Comparing methods with experiment: lattice thermal conductivity at 300 K

Ta4AlC3 MAX phase: lab: 38.4 W/(m K) (thermal conductivity, β, ceramic); 38 W/(m K) (thermal conductivity, 300 K); 19 W/(m K) (thermal conductivity, 298 K, lattice part, Wiedemann-Franz electronic part subtracted) | calculated: r²SCAN 37 W/(m K)
LuAlO3 (Pnma): lab: 11 W/(m K) (thermal conductivity, perovskite, single crystal, 298 K, undoped, approximate average of literature data) | calculated: Boltzmann equation in the hybrid HSE06 10.6 W/(m K); Boltzmann equation in PET-MAD, on a structure that the potential relaxed and DFT didn't, by the Boltzmann equation in a learned potential 9.92 W/(m K); Boltzmann equation in the hybrid HSE06, by the Boltzmann equation in HSE06 10.61 W/(m K); Boltzmann equation in r²SCAN 11.11 W/(m K); r²SCAN 11 W/(m K)
Lu2O3 (Ia-3): lab: 12.5 W/(m K) (thermal conductivity, 295 K); 12.6 W/(m K) (thermal conductivity, single crystal, undoped); 12.2 W/(m K) (thermal conductivity, 295 K) | calculated: Boltzmann equation in PET-MAD, on a structure that the potential relaxed and DFT didn't, by the Boltzmann equation in a learned potential 10.53 W/(m K); Boltzmann equation in r²SCAN 13.79 W/(m K); r²SCAN 14 W/(m K)
ZrNiSn (F-43m): lab: 17.2 W/(m K) (thermal conductivity, half-Heusler, 298 K, annealed one week); 11.4 W/(m K) (thermal conductivity, half-Heusler, 298 K); 18 W/(m K) (thermal conductivity, single crystal, 295 K, total conductivity) | calculated: Boltzmann equation in PET-MAD, on a structure that the potential relaxed and DFT didn't, by the Boltzmann equation in a learned potential 14.44 W/(m K)
YGG (Y3Ga5O12): lab: 9 W/(m K) (thermal conductivity, 300 K) | calculated: Boltzmann equation in PET-MAD, on a structure that the potential relaxed and DFT didn't, by the Boltzmann equation in a learned potential 9.46 W/(m K)
half-Heusler ZrCoSb (F-43m): lab: 15 W/(m K) (thermal conductivity, 300 K); 19 W/(m K) (thermal conductivity, polycrystal, 295 K) | calculated: GGA-PBEsol 23.75 W/(m K); PET-OMat-S (machine-learned potential) 20.82 W/(m K); Boltzmann equation in r²SCAN 25.85 W/(m K); r²SCAN 25.97 W/(m K)
trigonal Se (P3121): lab: 2.04 W/(m K) (thermal conductivity, 300 K); 2 W/(m K) (thermal conductivity, 298 K); 2.1 W/(m K) (thermal conductivity, hexagonal, polycrystal, 298 K) | calculated: rev-vdW-DF2 2.736 W/(m K); r²SCAN+rVV10 2.3 W/(m K); r²SCAN+D3(BJ) 2.092 W/(m K); PET-MAD-S 1.6+D3(BJ) (machine-learned potential) 1.357 W/(m K); PET-OMat-S+D3(BJ) (machine-learned potential) 2.799 W/(m K)
B2 RuAl (Pm-3m): lab: 89 W/(m K) (thermal conductivity, B2, 298 K, static method in vacuum) | calculated: r²SCAN 44 W/(m K)
strontianite (SrCO3) (Pnma): lab: 1.34 W/(m K) (thermal conductivity, polycrystal, 99% dense, 304 K, steady state) | calculated: Boltzmann equation in r²SCAN 3.51 W/(m K); Boltzmann equation in the hybrid HSE06, by the Boltzmann equation in HSE06 2.52 W/(m K); r²SCAN 3.5 W/(m K)
black P: lab: 13.2 W/(m K) (thermal conductivity, black, polycrystal, 273 K); 12 W/(m K) (thermal conductivity, black, polycrystal, 300 K) | calculated: r²SCAN+rVV10 46 W/(m K)
L21 Co2MnSi: lab: 79 W/(m K) (thermal conductivity, 300 K, total) | calculated: r²SCAN 32 W/(m K)
insoluble anhydrite (CaSO4): lab: 4.8 W/(m K) (thermal conductivity, anhydrite, approximate value for rock-forming mineral) | calculated: PET-MAD-S 1.6 (machine-learned potential) 4.765 W/(m K); Boltzmann equation in r²SCAN+rVV10 5.97 W/(m K); PET-OMat-S (machine-learned potential) 4.537 W/(m K); r²SCAN 5.806 W/(m K); GGA-PBEsol 4.907 W/(m K)